Within PBE+D3, orthorhombic Cu$_2$Y (Imma, orthorhombic) is found to have an isotropic shear modulus of 24.6 GPa, an isotropic Young's modulus of 67.7 GPa, an isotropic Poisson's ratio of 0.379, an elastic constant C11 of 144 GPa, an elastic constant C12 of 64.9 GPa and an elastic constant C13 of 94.6 GPa.

Within PBE+U, bunsenite (NiO) is found to have an isotropic shear modulus of 94.6 GPa, an isotropic Young's modulus of 242 GPa, an isotropic Poisson's ratio of 0.278, an elastic constant C11 of 326 GPa, an elastic constant C12 of 109 GPa and an elastic constant C13 of 109 GPa. Measurements on NiO (Fm-3m) find a shear modulus of 84 GPa (298 K, fully dense), a Young's modulus of 220 GPa (298 K, fully dense), a Poisson's ratio of 0.28 (single crystal, 298 K), a C11 of 344.6 GPa (bunsenite, single crystal, 298 K) and a C12 of 125 GPa (NaCl-type, 296 K).

Within vdW-DF3-opt2, Ni31Si12 (P321) is found to have an isotropic shear modulus of 67.3 GPa, an isotropic Young's modulus of 182 GPa, an isotropic Poisson's ratio of 0.355, an elastic constant C11 of 312 GPa, an elastic constant C12 of 172 GPa and an elastic constant C13 of 152 GPa. Measurements on Ni31Si12 (P321) find a Young's modulus of 177 GPa (average for polycrystalline thin film).

Within vdW-DF2, matlockite-type PbBrF is found to have an isotropic shear modulus of 13.4 GPa, an isotropic Young's modulus of 35.5 GPa, an isotropic Poisson's ratio of 0.322, an elastic constant C11 of 66.4 GPa, an elastic constant C12 of 32.5 GPa and an elastic constant C13 of 28.5 GPa.

chalcopyrite CdGeAs2 (I-42d) was studied in vdW-DF-cx, where its isotropic shear modulus equals 27.5 GPa, its isotropic Young's modulus equals 71.5 GPa, its isotropic Poisson's ratio equals 0.298, its elastic constant C11 equals 86.2 GPa, its elastic constant C12 equals 45.9 GPa and its elastic constant C13 equals 47.7 GPa. In experiments on CdGeAs2 (I-42d), the shear modulus is 28 GPa, the Young's modulus is 74 GPa, the Poisson's ratio is 0.315, the C11 is 94.5 GPa (tetragonal, single crystal, 298 K), the C12 is 59.6 GPa (tetragonal, single crystal, 298 K) and the C13 is 59.6 GPa (single crystal).

V$_2$Ta Laves phase (Fd-3m, cubic) was studied in LDA, where its isotropic shear modulus equals 36.5 GPa, its isotropic Young's modulus equals 104 GPa, its isotropic Poisson's ratio equals 0.423, its elastic constant C11 equals 284 GPa, its elastic constant C12 equals 193 GPa and its elastic constant C13 equals 193 GPa. When it is measured, the shear modulus is 47.8 GPa (10 K, resonant ultrasound spectroscopy) and the Poisson's ratio is 0.375 (300 K, resonant ultrasound spectroscopy). When V2Ta (alloy, Im-3m) is measured, the Young's modulus is 143.8 GPa (295 K, resonant ultrasound spectroscopy).

orthorhombic Al$_2$BeO$_4$ (Pnma, orthorhombic) was studied in PBE, where its isotropic shear modulus equals 146 GPa, its isotropic Young's modulus equals 356 GPa, its isotropic Poisson's ratio equals 0.222, its elastic constant C11 equals 399 GPa, its elastic constant C12 equals 116 GPa and its elastic constant C13 equals 98.1 GPa. Experiment gives Al2BeO4 (Pnma) a shear modulus of 158.58 GPa (olivine, 298 K, Hill average from single-crystal constants, ultrasonic pulse), a Young's modulus of 470 GPa (chrysoberyl, single crystal, approximate value) and a Poisson's ratio of 0.3.

B2 AlNi (Pm-3m, cubic) was studied in r2SCAN+D3, where its isotropic shear modulus equals 89.5 GPa, its isotropic Young's modulus equals 231 GPa, its isotropic Poisson's ratio equals 0.291, its elastic constant C11 equals 243 GPa, its elastic constant C12 equals 154 GPa and its elastic constant C13 equals 154 GPa. In experiments on it, the shear modulus is 71.5 GPa (polycrystal, 295 K), the Young's modulus is 188 GPa (B2, polycrystal, 298 K, stoichiometric), the Poisson's ratio is 0.313 (298 K), the C11 is 211.5 GPa (single crystal) and the C12 is 143 GPa (B2, single crystal, 298 K).

Within HSEsol, AlTa$_4$C$_3$ MAX phase is found to have an isotropic shear modulus of 172 GPa, an isotropic Young's modulus of 423 GPa, an isotropic Poisson's ratio of 0.232, an elastic constant C11 of 496 GPa, an elastic constant C12 of 169 GPa and an elastic constant C13 of 159 GPa. In experiments on it, the shear modulus is 132 GPa, the Young's modulus is 324 GPa and the Poisson's ratio is 0.23 (β).

CaCu5-type Ni$_5$La (P6/mmm, hexagonal) was studied in revPBE, where its isotropic shear modulus equals 55.9 GPa, its isotropic Young's modulus equals 146 GPa, its isotropic Poisson's ratio equals 0.307, its elastic constant C11 equals 189 GPa, its elastic constant C12 equals 98.8 GPa and its elastic constant C13 equals 79.7 GPa. When it is measured, the shear modulus is 62.34 GPa (polycrystal, 0 K, resonant ultrasound), the Young's modulus is 162.8 GPa (0 K, resonant ultrasound), the Poisson's ratio is 0.31 (ultrasound), the C11 is 190 GPa (hexagonal), the C12 is 96.9 GPa (hexagonal) and the C13 is 84.8 GPa (hexagonal).

Within HSE06, Re2C (P63/mmc) is found to have an isotropic shear modulus of 306 GPa, an isotropic Young's modulus of 749 GPa, an isotropic Poisson's ratio of 0.223, an elastic constant C11 of 820 GPa, an elastic constant C12 of 246 GPa and an elastic constant C13 of 218 GPa.

Within revPBE, Th3P4-type La$_3$S$_4$ is found to have an isotropic shear modulus of 20.2 GPa, an isotropic Young's modulus of 55.0 GPa, an isotropic Poisson's ratio of 0.362, an elastic constant C11 of 88.3 GPa, an elastic constant C12 of 55.5 GPa and an elastic constant C13 of 55.5 GPa.

Within HSEsol, cubic ThO$_2$ (Fm-3m, cubic) is found to have an isotropic shear modulus of 103 GPa, an isotropic Young's modulus of 267 GPa, an isotropic Poisson's ratio of 0.293, an elastic constant C11 of 397 GPa, an elastic constant C12 of 124 GPa and an elastic constant C13 of 124 GPa. Experiment gives it a shear modulus of 100.6 GPa (polycrystal, 298 K, resonance), a Young's modulus of 251 GPa (ceramic, unreinforced matrix), a Poisson's ratio of 0.275 (ceramic, density 9.722 g/cm3), a C11 of 367 GPa (fluorite, single crystal) and a C12 of 106 GPa (fluorite, single crystal, 300 K, ultrasonic pulse-echo).

1T-VSe$_2$ (P-3m1, trigonal) was studied in vdW-DF-cx, where its isotropic shear modulus equals 31.7 GPa, its isotropic Young's modulus equals 76.8 GPa, its isotropic Poisson's ratio equals 0.212, its elastic constant C11 equals 141 GPa, its elastic constant C12 equals 25.7 GPa and its elastic constant C13 equals 20.8 GPa.